Calculated properties

Within PBE+D3, RbO₃Cl [R3m] is found to have an average volume per atom of 17.2 Å3/atom. Measurements on it find a volume of 17.51 Å³/atom (diffraction).
SrS (strontium monosulfide) [Fm3̄m] (with the lattice vectors of CaS) was studied in HSE06@PBE, where its calculated band-gap energy equals 3.00 eV. As measured, unstrained SrS (face-centred cubic, Fm-3m) has a band gap of 4.3 eV.
Within r²SCAN, the Sc-Mn-Al compound Sc₂MnAl₃ [R3̄m] (remark: the magnetic order is undecided) is found to have a magnetization M of 0.00 Bohr magnetons per atom.
rutile (titanium(IV) oxide) (biaxially strained by +1.2% in the (100) plane) was studied in r²SCAN0, where its calculated band-gap energy equals 4.38 eV. Experimentally, unstrained TiO2 (rutile, P42/mnm) has a band gap of 3.0 eV (direct).
thallium nickel manganese chloride (Tl₂NiMnCl₆) [P4/mmm] was studied in r²SCAN+U fit to orders, Monte Carlo, where its Néel temperature from energy mapping equals 228 K.
Within r²SCAN+rVV10, TiSn2O4 [P21/c] is found to have a formation enthalpy of -2.24 eV/atom.
ordered In₀.₅Ga₀.₅N [P3m1] was studied in HSE06, where its calculated band-gap energy equals 1.45 eV. Experimentally, In0.5Ga0.5N (alloy, wurtzite, P63mc) has a band gap of 1.75 eV (film, 295 K, optical absorption).
Within GGA-PBEsol, cesium tin phosphide (CsSnP) [P4/nmm] is found to have a hole effective mass (harmonic mean over directions) of 0.890 m_0, a polycrystalline shear modulus in the Voigt-Reuss-Hill approximation of 7.58 GPa, a polycrystalline Young's modulus (Hill) of 18.91 GPa, a single-crystal elastic constant C11 of 21.09 GPa and a single-crystal elastic constant C12 of 9.16 GPa.
Within r²SCAN+rVV10, ThCoGaH2 [P-6m2] is found to have a magnetization M of 0.00 Bohr magnetons per atom.
the Ru-Rh-Ni-Al compound RuRhNiAl₃ [P4mm] was studied in GGA-PBEsol, where its average volume per atom equals 12.7 Å3/atom.
LaCeFe2O6 [Pmc21] was studied in r²SCAN+U, where its average volume per atom equals 12.1 Å3/atom.
Within GW (G0W0@PBE), cubic perovskite potassium metatantalate (P = 20 GPa) is found to have a calculated band-gap energy of 3.57 eV. Experimentally, KTaO3 (perovskite, Pm-3m) at ambient pressure has a band gap of 3.5 eV (approximate).
Within revPBE, ZnSe [F-43m] (on the lattice of ZnS) is found to have a calculated band-gap energy of 2.07 eV. When unstrained ZnSe (wurtzite, P63mc) is measured, the band gap is 2.8 eV (300 K, direct).
Within isotropic Eliashberg theory in PBEsol, the Co-Cu-Be compound CoCu₂Be₂ [I4/mmm] is found to have an isotropic Eliashberg T_c of 0.0 K.
BeCdZnTe3 [P3m1] was studied in GGA-PBE, where its softest optical mode frequency at q = 0 (negative if unstable) equals 32.20 1/cm.
thallium uranium oxide (TlU₂O₆) [Cmme] was studied in r²SCAN, where its largest local moment equals 0.86 μ_B and its μ_0M equals 0.08 T.
Within HSE06, silver bismuth sulfide (Ag₅BiS₄) [Cmc2₁] is found to have a calculated minimum direct band gap of 1.32 eV.
Within r²SCAN, the Zr-Bi compound Zr₅Bi₃ [P6₃/mcm] is found to have a magnetization M of 0.15 Bohr magnetons per atom.
Within r²SCAN, KOCN (potassium isocyanate) [R3̄m] is found to have an ω_max(Γ) without LO-TO splitting of 2302 1/cm, a Raman shift of the strongest line from 120 to 400 cm⁻¹ of 129 1/cm, a Raman efficiency of the most intense line between 120 and 400 cm⁻¹ of 203.5 10⁻⁹ per cm and steradian, a Raman efficiency summed over all non-longitudinal modes between 120 and 400 cm⁻¹ of 203.7 10⁻⁹ per cm and steradian and a peak area of the strongest Raman mode in the 120–400 cm⁻¹ region normalized to the area of the entire spectrum of 73 %.
Within HSE06, radium zirconium sulfide (RaZrS₃) [Pm3̄m] is found to have a calculated minimum direct band gap of 1.64 eV.
Within r²SCAN+rVV10, thallium barium telluride (Tl₂BaTe₂) [R3̄m] is found to have a calculated minimum direct band gap of 1.99 eV.
CrMoO4 [I41md] (start: HSE06) was studied in G0W0@HSE06, where its E_g (G0W0/HSE06) equals 1.76 eV, its G0W0/HSE06 lowest spin-allowed direct bandgap equals 2.07 eV, its spin splitting of the conduction band edge (HSE06+G0W0) equals 0.32 eV and its valence band edge spin splitting (HSE06+G0W0) equals 1.63 eV.
chromium uranium oxide (Cr₂UO₆) [P3̄1m] was studied in r²SCAN+U, where its D_calc equals 7.25 g/cm³ and its energy relative to competing phases equals -21 meV atom⁻¹. Experiment gives Cr2UO6 (phase not stated) a density of 7.31 g/cm³ (calculated from X-ray cell, powder X-ray diffraction).
A sheet of α-MgCl2 [R-3m] (1 layer) was studied in PBE+D3(BJ), where its cleaving energy equals 0.19 J/m².